rhombohedral Al1 Co1 La2 O6 (R-3, no. 148) by r2SCAN+U → average volume per atom 10.9 Å3/atom
hexagonal Mn12 P7 Th2 (P-6, no. 174) by r2SCAN → average volume per atom 14.6 Å3/atom
MgZrPtPd (F-43m) by PBEsol → average volume per atom 16.9 Å3/atom
YGaSi (Imma) by r2SCAN → average volume per atom 19.8 Å3/atom
tetragonal Co1 Ir1 W2 (P4/mmm, no. 123) by HSE06 → average volume per atom 13.8 Å3/atom
hexagonal Fe1 Nb3 Se6 (P6₃22, no. 182) by r2SCAN → average volume per atom 20.4 Å3/atom
rhombohedral Ta1 Te8 Ti3 (R-3m, no. 166) by r2SCAN+rVV10 → average volume per atom 28.1 Å3/atom
δ-tungsten carbide, uniaxial strain ε = +1.5% along [11-20] by HSE06 → average volume per atom 10.4 Å3/atom; vs observed: unstrained WC (P-6m2): volume 10.32 Å³/atom (diffraction)
tetragonal beryllium oxide (I4/m, no. 87) by MS1 → average volume per atom 8.0 Å3/atom; vs observed: BeO (P63mc): volume 6.90 Å³/atom (diffraction)
monoclinic Ca7 O48 Ru16 Si1 (Cm, no. 8) by r2SCAN → average volume per atom 12.6 Å3/atom
hexagonal Al5 Co2 (P6₃/mmc, no. 194) by r2SCANh → average volume per atom 13.3 Å3/atom; vs observed: volume 13.67 Å³/atom (diffraction)
orthorhombic Co1 Ni3 (Pmmn, no. 59) by r2SCAN → average volume per atom 10.6 Å3/atom